Calculations on the Cd 3d XPS peak of ordered CdTe₀.₇₅Se₀.₂₅ (space group No. 215) (reference: cadmium, in space group 194) with r2SCAN yield a binding energy relative to the valence band maximum of 404.56 eV, a BE shift of -0.64 eV, an initial-state BE shift of -1.48 eV and a core-hole screening contribution to the binding energy shift of 0.85 eV.
With r2SCAN+U, we obtain for Ca₂NiVO₆ (space group No. 11) a worst-axis resistivity scaling figure of merit ρ0 × λ of 59.3 ×10⁻¹⁶ Ω m² and a transport spin polarization Pt of 100 %.
With PET-MAD-S 1.6 (machine-learned potential), we obtain for WMo2C3 (space group Cm) a bulk modulus B0 of 292 GPa.
With r2SCAN+DMFT at 600 K with a fixed double counting, we obtain for LiMgSc₅V₂N₈ (space group No. 160) a DMFT magnetic-ion character of the band-edge states (lesser of the two edge values, 0 if there is no gap or a broad band defines it) of 0.00 %.
Calculations on Mn₆₀B₃₁P₉ glass with r2SCAN (remark: a learned potential made the glass) yield a mass density (ρ) of 5.85 g/cm³.
With r2SCAN, we obtain for Ag₂ZnRuO₄ (space group No. 12) a site magnetic moment (max.) of 0.96 μ_B, a saturation magnetic polarisation Js of 0.25 T and a magnitude of the spin polarization at the Fermi level of 100 %.
With r2SCAN, we obtain for YZr₂B₆ (space group No. 191) a principal EFG component Vzz at the B site of -0.30 ×10²¹ V/m², a B quadrupolar asymmetry parameter ηQ of 0.40, a modulus of the boron nuclear quadrupole coupling e²Qq/h of 0.294 MHz and a highest B NQR frequency of 0.151 MHz.
With r2SCAN, we obtain for Rh₃Ir₂Pt₄ (space group No. 12) a rhodium 4d occupation number per atom of 8.2, a mean energy of the filled rhodium 4d states measured from the Fermi level of -3.03 eV, an iridium 5d occupation number per atom of 7.8, a mean energy of the filled iridium 5d states measured from the Fermi level of -3.68 eV, a platinum 5d occupation number per atom of 8.8 and a mean energy of the filled platinum 5d states measured from the Fermi level of -3.95 eV.
Calculations on Li₂Y₂FeS₅ (space group No. 2) with r2SCAN yield a heat of formation of -1.8 eV/atom.
With LDA, we obtain for a neutral Ge antisite on the Ca site (8-fold site) in Ca₄Ag₃Ge (space group No. 166) (32-site supercell, all Δμ = 0 relative to the elemental phases) (remark: doubtful: it includes the strain energy of another functional's geometry) a formation enthalpy of 1.5 eV.
Calculations on CrV₅O₁₂ (space group No. 5) with r2SCAN+U yield a first-order pressure coefficient of the electronic gap of -34.0 meV/GPa, a theoretical band-gap deformation potential dE_g/d ln V of 2.51 eV, a theoretical volume deformation potential of the minimum direct band gap of 2.77 eV, a log-log slope of magnetic moment versus volume of 0.15 and a bulk modulus of 73.9 GPa.
With r2SCAN, we obtain for H substituting for O (2-fold site) in Ba3CaGe2O8 (space group P-3m1) (1 in 16) a ΔE_sub of 5.6 eV.
Calculations on D022 TaAl₃ ([100]–[001] shear strain: +0.75%) with EAM (force field) yield a frequency of the lowest Γ-point optical mode (negative values denote imaginary frequencies) of 111.5 cm⁻¹.
Measurements on unstrained VNi2 (Immm) find a volume of 11.57 Å³/atom (diffraction). With r2SCAN, we obtain for MoPt2-type VNi₂ (+2% uniaxial deformation along [001]) a V/N of 11 Å^3/atom.
Measurements on Fe (Im-3m) at ambient pressure find a longitudinal speed of sound of 5900 m/s (typical value) and a transverse speed of sound of 3200 m/s. Measurements on Fe (α, Im-3m) at ambient pressure find a Debye temperature of 467 K (bulk). With PET-OMAD-S (machine-learned potential), we obtain for Fe (space group Fm-3m) (at 5 GPa) a speed of sound (longitudinal, polycrystalline) of 7.970 km/s, an aggregate shear-wave velocity VS of 4.692 km/s and a Debye temperature derived from elastic moduli of 725.9 K.
Calculations on LaPdF₇ (space group No. 14) with r2SCAN yield an elastic constant C11 of 87.6 GPa, an elastic constant C12 of 26.5 GPa, an elastic constant C13 of 40.4 GPa, an elastic constant C22 of 43.8 GPa, an elastic constant C23 of 32.1 GPa and an elastic constant C33 of 73.4 GPa.
Calculations on a Cu substitutional on In in wolframite-type InNbO₄ (25% Cu doping) with DD-RSH-CAM (remark: doubtful) yield a theoretical widest band gap in the vicinity of the Fermi level of 3.687 eV.
Calculations on Na₂YPuO₆ (space group No. 146) with r2SCAN+U yield a magnitude of the Pu spin magnetic moment with spin-orbit coupling of 1.14 μ_B.
Calculations on Pb₂CaAsBr₂Cl (space group No. 123) with HSE06 yield a heat of formation of -1.1 eV/atom.
Calculations on PtCu₅Zn₄ (space group No. 12) with r2SCAN yield a L* (CIELAB colour) of 85, an a* of 4, a CIELAB b* of 12 and a C* value in CIELAB color space of 13.
With HSE06, we obtain for NaLiSn2Cl6 (space group R3) a frequency of the lowest Γ-point optical mode (negative values denote imaginary frequencies) of 41.40 cm⁻¹.
With r2SCAN+SOC, we obtain for electron transport in ordered ZnGeAs₀.₅P₁.₅ (space group No. 5) a peak τ-scaled power factor σS²/τ at 300 K of 21 ×10¹⁰ W/(m K² s), a peak τ-scaled power factor σS²/τ at 600 K of 70 ×10¹⁰ W/(m K² s) and a peak τ-scaled power factor σS²/τ at 900 K of 120 ×10¹⁰ W/(m K² s).
Calculations on a random alloy of Ga1.75Rh0.25Se3 (space group Cc) with r2SCAN yield a ΔE_mix of 50.9 meV atom⁻¹, a mixing enthalpy interaction parameter of 1.162 eV per shared site, a net spin moment ms of 0.03 μB/atom, a calculated density of 5.09 g/cm³ and a (V − V_Vegard)/V_Vegard of 1.8 %.
Calculations on an Er substitutional on Hf in Hf₂N₂S (space group No. 164) (at the allowed chemical potentials that minimize its formation energy) with r2SCAN with HSE06 band edges yield a formation energy at the VBM for charge state 0 of 1.42 eV and a formation energy at the VBM for charge state -1 of 1.43 eV.